{"formula": "Ag2AuGe", "sg": "F-43m, No. 216", "xc": "PBEsol+D3(BJ)", "theoretical Eg [eV]": 0.00}
{"formula": "Cu2SiSe3", "sg": "Cc", "xc": "r2SCAN", "ε(0)": 12.3}
{"formula": "NaAu4Hg", "sg": "F-43m", "xc": "r2SCAN", "α²F-weighted log-average phonon energy from r2SCAN [meV]": 5.0, "London magnetic penetration depth of the defect-free crystal from r2SCAN [nm]": 56, "clean-limit coherence length (r2SCAN) [nm]": 2029, "electron–phonon coupling constant times mean square phonon energy in r2SCAN [meV²]": 22}
{"formula": "MgZnO2", "sg": "Pna21", "xc": "r2SCAN", "optical dielectric constant": 3.38, "lowest Γ-point optical vibrational wavenumber [cm^-1]": 108, "top of the phonon spectrum at Γ with the LO–TO correction applied [cm^-1]": 671}
{"formula": "IrCoGeSi", "sg": "P21, No. 4", "xc": "PET-OMat-S (machine-learned potential)", "lowest zone-center optical phonon frequency (negative if imaginary) [cm^-1]": 78.99}
{"formula": "Ba3Ge2N2", "sg": "P21/m, No. 11", "xc": "r2SCAN+rVV10", "net magnetic moment μ [Bohr magnetons per atom]": 0.00}
{"formula": "PrFeSi2", "sg": "Cmcm", "xc": "PBE", "bulk modulus B [GPa]": 113}
{"formula": "K2MgB3P5", "sg": "P21, No. 4", "xc": "r2SCAN+rVV10", "cell volume per atom [Å3/atom]": 18.2}
{"formula": "rorisite (CaFCl)", "case": "under biaxial strain of +3% in the (001) plane", "xc": "PBEsol", "lowest zone-center optical phonon frequency (negative if imaginary) [cm^-1]": 117.1, "orientation-averaged phonon thermal conductivity at 300 K [W/m·K]": 2.272, "lattice thermal conductivity κ⊥ (normal to c) at 300 K [W/m·K]": 2.542, "κL along the c axis at 300 K [W/m·K]": 1.731, "κl,avg (300 K, no isotope scattering) [W/m·K]": 2.285}
{"formula": "RbZnSb3O6", "sg": "P3, No. 143", "xc": "r2SCAN", "theoretical Eg [eV]": 2.34}
{"formula": "K4Li3As7Te7O42", "sg": "P3, No. 143", "xc": "r2SCAN", "density ρ [g cm⁻³]": 4.17, "formation energy with respect to competing phases [meV/atom]": 22, "cohesive energy per atom [eV/atom]": 3.97}
{"formula": "CoMn2TeO6", "sg": "R3", "xc": "r2SCAN+U", "net magnetic moment μ [Bohr magnetons per atom]": 0.30}
{"formula": "Ni2GaO4", "sg": "Fd-3m, No. 227", "xc": "r2SCAN+U", "density ρ [g cm⁻³]": 6.00, "formation energy with respect to competing phases [meV/atom]": 14, "density of states at the Fermi level [per eV per atom]": 0.39}
{"formula": "SiB4O8", "sg": "R3, No. 146", "xc": "r2SCAN", "formation energy per atom [eV/atom]": -2.60}
{"formula": "AgBi2Se3Cl", "sg": "P21/m, No. 11", "xc": "r2SCAN+rVV10", "formation energy per atom [eV/atom]": -0.54}
{"formula": "PbSiN2", "sg": "Pna21, No. 33", "xc": "r2SCAN", "net magnetic moment μ [Bohr magnetons per atom]": 0.00}
{"formula": "Li2RhIn", "sg": "F-43m, No. 216", "xc": "revTPSS", "cell volume per atom [Å3/atom]": 15.1}
{"formula": "CaAlSiH", "sg": "P3m1, No. 156", "case": "under biaxial strain of -2% in the (0001) plane", "xc": "PBEsol+D3", "energy relative to the unstrained structure [meV/atom]": 7.978, "average in-plane stress (tensile positive) [GPa]": -3.884}
{"formula": "monoclinic NiP2", "sg": "C2/c", "observed": "density 4.576 g/cm³ (x-ray)", "xc": "PBE", "density ρ [g cm⁻³]": 4.48, "formation energy with respect to competing phases [meV/atom]": 20, "cohesive energy per atom [eV/atom]": 4.29}
{"formula": "MnPdF5", "sg": "C2/c", "xc": "r2SCAN+U", "density ρ [g cm⁻³]": 4.60, "formation energy with respect to competing phases [meV/atom]": 35}
{"formula": "MnNiBe2", "sg": "Fm-3m, No. 225", "case": "double counting: fixed, kelvin: 600", "xc": "PBEsol+DMFT at 600 K with a fixed double counting", "relative DMFT spectral weight of the magnetic ions at the poorer gap edge (taken as 0 for no gap or a gap set by a wide band) [%]": 0.0}
{"formula": "Co2FeGa", "sg": "Fm-3m", "observed": "volume 11.80 Å³/atom (diffraction)", "xc": "r2SCAN", "cell volume per atom [Å3/atom]": 11.4}
{"formula": "InVCl2F2", "sg": "P4/mmm, No. 123", "xc": "r2SCAN+U", "energy difference ΔE = E(AFM) − E(FM) with both states in the same structure [meV per magnetic atom]": -21.1, "Δ(E_↑↓ − E_↑↑) per 1% increase in cell volume [meV per magnetic atom]": 0.73, "ratio of magnetic moment magnitudes, parallel to antiparallel spin order": 1.01, "(V_↑↑ − V_↑↓)/V_↑↓ [%]": 0.19, "unsigned change in the stabilisation energy of parallel over antiparallel spins under +1% volumetric strain [meV per magnetic atom]": 0.73, "magnitude of the volume change needed to make the two magnetic orders degenerate [%]": 28.0}
{"formula": "KTl2Ag3S3", "sg": "P21/m", "xc": "r2SCAN+rVV10", "cell volume per atom [Å3/atom]": 25.0}